Nickel has an electron affinity of 1.16 eV.

The electron affinity of astatine is 2.42 eV.

For gadolinium, the electron affinity is 0.21 eV.

In the gas phase, silver has an electron affinity of 1.30 eV as a free atom.

The measured electron affinity of boron is 0.28 eV.

Iron has an electron affinity of 0.15 eV.

What is the electron affinity of lanthanum? It is 0.56 eV.

The measured electron affinity of niobium is 0.92 eV.

The electron affinity of helium is not positive, as its atom forms no stable anion.

The electron affinity of the carbon atom is 1.26 eV.